The electron affinity of rhenium (Re) is 0.060 eV. Tables give the electron affinity of osmium (Os) as 1.08 eV.